rVV10 predicts that CsHI2 in #15 has a computed bandgap of 3.46 eV.
HSE gives the (10-10) face of ordered InP0.5Sb0.5 in #164 (6.9 Å film) a computed bandgap of 0.00 eV.
HSE predicts that NpPbTl2S4 in #10 has a computed bandgap of 1.18 eV.
r2SCAN0 predicts that InBi2Se4Cl in #12 has a computed bandgap of 2.46 eV.
HSE predicts that NpRhKS3 in #63 has a computed bandgap of 0.94 eV.
HSE gives the (100) face of PbSr4S5 in #139 (8.4 Å film) a computed bandgap of 2.61 eV.
HSE06+D3(BJ) predicts that GeSbSe3 in #148 (+0.5% uniaxial strain along [1-100]) has a computed bandgap of 0.36 eV.
optB88-vdW gives GaInS3 in #160 a computed bandgap of 0.27 eV. Experimentally, GaInS3 (P61) has a band gap of 2.73 eV (imaging spectroscopic ellipsometry).
HSE predicts that copper(II) chromate in #62 has a computed bandgap of 2.87 eV.
HSE gives BeMg3As2O in #123 a computed bandgap of 0.33 eV.
HSE predicts that yttrium indium oxide in #185 has a computed bandgap of 3.57 eV. When YInO3 (P63cm) is measured, the band gap is 3.8 eV (powder, diffuse reflectance edge).
HSE gives Al2SrSiS6 in #15 a computed bandgap of 3.95 eV.
HSE predicts that ordered Mg0.5Zn0.5Te in #26 has a computed bandgap of 2.59 eV.
HSE predicts that MgSrB2O5 in #14 has a computed bandgap of 6.62 eV.
HSE gives TlV5Se8 in Cm a computed bandgap of 0.83 eV.
HSE06+D3 predicts that CuNCO in Cmcm has a computed bandgap of 3.20 eV.
r²SCAN gives TlHg2CdF8 in Pmmm a computed bandgap of 0.00 eV.
HSE gives SnAu2BaS4 in #23 a computed bandgap of 1.51 eV.
r²SCAN gives dithorium oxide phosphate in #64 a computed bandgap of 5.76 eV.
HSE gives barium antimonate in #123 (+2% biaxial strain in the (001) plane) (remark: doubtful) a computed bandgap of 0.31 eV.
r2SCAN+rVV10 predicts that ScPdTlCl6 in #149 has a computed bandgap of 1.32 eV.
HSE gives Al2NP in #115 (-2.4% uniaxial strain along [100], other dimensions held) a computed bandgap of 0.00 eV.
HSE gives Sr4N2ICl in R-3m a computed bandgap of 2.87 eV.
r2SCAN+D4 gives neodymium dititanate in #4 (remark: 4f levels left out) a computed bandgap of 3.37 eV.
optB88-vdW predicts that tin sesquisulfide in #164 (on the lattice of Sn2Se3) has a computed bandgap of 0.00 eV. In the lab, unstrained Sn2S3 (Pnma) shows a band gap of 1.1 eV (single crystal, XPS and inverse photoemission).
HSE predicts that SrKI2Br in #63 has a computed bandgap of 4.77 eV.
HSE predicts that Th2FeSe5 in #15 has a computed bandgap of 1.92 eV.
HSE predicts that Cs2C2 in P-62m has a computed bandgap of 4.11 eV.
HSE predicts that CdGeO3 ilmenite in R-3 has a computed bandgap of 3.43 eV.
r²SCAN predicts that lithium carbide in #71 has a computed bandgap of 3.76 eV.
HSE predicts that K2PS5 in #2 has a computed bandgap of 3.07 eV.
r2SCAN+U gives V2Li3F8 in #14 a computed bandgap of 0.00 eV.